First-principles data

formula	symmetry	case	theory	calculated band gap [eV]	observed
Co7Mn2Se8	I-4m2	-	r2SCAN	0.2	-
trigonal SnVTi2Se8	#164	under biaxial strain of -3.6% in the (0001) plane, other dimensions fixed	PBE+D3(BJ)	0.0	-
monoclinic diphosphane (P2H4)	#14	-	HSE06	4.2	-
orthorhombic IrSI	#62	-	r²SCAN+rVV10	1.0	-
hexagonal Cd3AgPd2Ra3	#189	-	r2SCAN	0.0	-
rhombohedral RuTiMgLiO6	#146	-	r2SCAN	1.3	-
alpha-hafnium nitride bromide	-	-	HSE06	3.2	-
trigonal Mg2CaF6	#162	-	HSE06	9.6	-
trigonal Ir3TeBr7	#156	-	G0W0 with spin-orbit coupling	2.2	-
Cd5Te3Se2	R3m	-	HSE06	1.1	CdSe0.4Te0.6 (alloy): band gap = 1.32 eV (minimum of gap versus composition)
trigonal NaKSO4	#156	-	HSE06	7.1	-
monoclinic NaAsS2	#14	-	DD-r²SCANH with spin-orbit coupling	2.5	band gap = 2.23 eV